{"formula": "PrSi2Os2 (I4/mmm, Z = 2, diffraction)", "source": "measured", "volume of the unit cell": "172 Å³, or 17.20 Å³ per atom"}
{"formula": "TiCo2 (Fd-3m, 24 atoms per cell, diffraction)", "source": "measured", "volume of the unit cell": "301.3 Å³, or 12.55 Å³ per atom"}